tetragonal SrTiO3 (I4/mcm) by DFT-PBEsol → V/N 11.8 A^3/atom [lab value: volume = 11.84 Å³/atom (diffraction)]
corundum-type Ti2O3 (No. 167) by DFT-PBEsol → V/N 10.1 A^3/atom [lab value: volume = 10.44 Å³/atom (diffraction)]
C3H2CuN7 (No. 14) by DFT-HSE06 → computed Eg (1L) 3.23 eV
KEuPdO3 (No. 12) by DFT-r2SCAN → Eu atomic magnetic moment μ(Eu) 6.05 Bohr magnetons, Pd atomic magnetic moment μ(Pd) -0.04 Bohr magnetons
HfTaN3 (Pnma) by DFT-r2SCAN → electron effective mass m* 0.89 m_0
CaBeO2 (No. 152) by r²SCAN shifted to the HSE06 gap → long-wavelength index of refraction 1.76, high-frequency dielectric constant 3.08, real part of the complex refractive index at 589 nm 1.77, optical anisotropy Δn in the long-wavelength limit 0.009, refractive-index anisotropy at 589 nm 0.009, Abbe number Vd 59
LuTl2InCl6 (No. 146) by DFT-HSE06 → lowest zone-center optical phonon frequency (negative if imaginary) 29.67 cm-1
MgSb2F12 (No. 2), positive charge carriers (holes) by HSE06 + SOC (remark: The holes are so heavy that they may hop rather than move in bands, which the calculation assumes) → maximum power factor divided by relaxation time at 300 K 5.9 ×10¹⁰ W/(m K² s), maximum power factor divided by relaxation time at 600 K 7.6 ×10¹⁰ W/(m K² s), maximum power factor divided by relaxation time at 900 K 7.2 ×10¹⁰ W/(m K² s)
AgAuSe2 (No. 12) by DFT-HSE06 (remark: doubtful: it includes the strain energy of another functional's geometry) → enthalpy of formation -0.12 eV/atom
Na2AlGaS4 (No. 121), with the lattice vectors of Na2AlGaSe4 by DFT-HSE06 → computed band-gap energy 3.40 eV
ordered zinc-blende SiGe, Ni hopping between interstitial positions, neutral charge state by DFT-r2SCAN → energy barrier for migration in three dimensions 0.39 eV
Ca2Pd5Pt5 (No. 47) by DFT-r2SCAN → unscreened free-electron (Drude) plasma energy 4.61 eV, lowest of the three principal unscreened plasma energies 3.92 eV, ħω of the lowest plasmon 7.20 eV, negative of the ratio of the real to the imaginary part of the permittivity at 633 nm 0.55, solar absorptance αs (opaque) 31 %, visible light transmittance of a 10 nm film 23 %
CoRuSi (No. 62) by DFT-r2SCAN → log-log slope of magnetic moment versus volume 1.73, bulk modulus B 229 GPa
Mg3RhCu (No. 63) by DFT-r2SCAN → avg. Bader vol. (Mg) 6.8 Å³, avg. Bader vol. (Rh) 35.8 Å³, avg. Bader vol. (Cu) 25.0 Å³
Ir(001) coating on YF3(111) by r²SCAN+rVV10 (remark: this method failed a lab check: a work of adhesion's change between two substrates) → ideal work of separation (W_sep) 0.67 J/m^2, work of adhesion (limited to the metal's work of cohesion) 0.67 J/m^2, Young's contact angle 144 °
LiCe4Ge4 (No. 62) by DFT-r2SCAN → avg. Bader vol. (Li) 4.2 Å³, avg. Bader vol. (Ce) 24.1 Å³, avg. Bader vol. (Ge) 32.5 Å³
Y2Hf2N3 (No. 12) by DFT-r2SCAN → imaginary dielectric function ε2 (interband only) at 0.5 eV 42, imaginary dielectric function ε2 (interband only) at 0.75 eV 33, imaginary dielectric function ε2 (interband only) at 1 eV 24, imaginary dielectric function ε2 (interband only) at 1.25 eV 20, imaginary dielectric function ε2 (interband only) at 1.5 eV 19, imaginary dielectric function ε2 (interband only) at 2 eV 9.2
MgPt2Sn2 (No. 59) by DFT-r2SCAN → mean Bader charge on magnesium atoms 1.63 e, mean Bader charge on platinum atoms -1.45 e, mean Bader charge on tin atoms 0.64 e
Sr2Ge (No. 225) by DFT-r2SCAN → G 19.4 GPa, modulus of elasticity 47.9 GPa, negative ratio of transverse to axial strain 0.23, crystal density 3.68 g/cm^3, bulk modulus B 30.1 GPa, universal elastic anisotropy index 0.60
α-PbO2-type GeO2, Li in an interstitial position by r²SCAN with HSE06 band edges → (+/0) CTL above the VBM 3.96 eV, (+/0) CTL below the CBM 0.02 eV
RuWO6 (R-3) by r²SCAN+rVV10 → crystal density 6.54 g/cm^3, decomposition energy (negative if stable) 126 meV/atom, atomization energy per atom 5.54 eV/atom, DOS(EF) 0.39 per eV per atom
PbHg5S2Te4 (No. 156) by DFT-r2SCAN → computed band-gap energy 0.00 eV
CaFePdGe2 (I-4m2) by r²SCAN + SOC → anisotropy constant K -0.93 MJ/m³, MCA energy -0.53 meV per magnetic atom
Li2HoIO6 (No. 148) by DFT-r2SCAN → dNN(I–O) 1.88 Å, dNN(Li–O) 1.96 Å, dNN(Ho–O) 2.25 Å
alpha-Ho2Si2O7 by r²SCAN shifted to the HSE06 gap → long-wavelength index of refraction 1.77, high-frequency dielectric constant 3.14, real part of the complex refractive index at 589 nm 1.79, optical anisotropy Δn in the long-wavelength limit 0.028, refractive-index anisotropy at 589 nm 0.029, Abbe number Vd 66
ZrRhIrIn (No. 119) by DFT-r2SCAN → incompressibility 197 GPa
Ga3AlSe4 (P63mc) by r²SCAN + SOC → r2SCAN+SOC band gap 1.47 eV
YRh4Si6 (No. 121) by HSE12s → computed band-gap energy 0.00 eV
CaBe2As2 (P-3m1) by DFT-r2SCAN → linear pressure coefficient of Eg -17.0 meV/GPa, computed volume deformation potential of the band gap aV 1.28 eV, computed volume deformation potential of the minimum direct band gap 0.90 eV, bulk modulus B 75.3 GPa
2H-WS2 (No. 194) by r²SCAN + SOC (remark: The undoped crystal's own electrons and holes change the coefficient by 10 μV/K or more up to 10¹⁸ per cm³ at 900 K, and the second set's often at heavier doping and lower temperature too. Those values hang on the gap, and on giving electrons and holes the same relaxation time. r2SCAN usually makes a gap too narrow. HSE06 gives these bands a gap of 1.51 eV) → intrinsic a-axis thermopower at 600 K -107 uV/K, intrinsic a-axis thermopower at 900 K -97 uV/K
Ca2ZnPN (P21/m), electrons by r²SCAN + SOC (remark: The undoped crystal's own electrons and holes change the coefficient by 10 μV/K or more up to 10¹⁸ per cm³ at 900 K, and the second set's often at heavier doping and lower temperature too. Those values hang on the gap, and on giving electrons and holes the same relaxation time. r2SCAN usually makes a gap too narrow. HSE06 gives these bands a gap of 1.69 eV) → thermoelectric power at 600 K and a carrier density of 1e+18 cm⁻³ -710 uV/K, thermoelectric power at 600 K and a carrier density of 1e+19 cm⁻³ -512 uV/K, thermoelectric power at 600 K and a carrier density of 1e+20 cm⁻³ -316 uV/K, thermoelectric power at 600 K and a carrier density of 1e+21 cm⁻³ -135 uV/K
PdAs2 (No. 15), at T = 300 K by DFT-r2SCAN → lattice thermal conductivity 21 W m-1 K-1, isotopically pure κph 22 W m-1 K-1, polycrystalline lattice thermal conductivity (100 nm grain size) 9.8 W m-1 K-1, thermal diffusivity of the lattice 11 mm²/s, heat capacity at constant volume (Cv) 1.94 MJ/(m³ K), Cv-weighted anharmonic phonon linewidth as % of frequency 0.43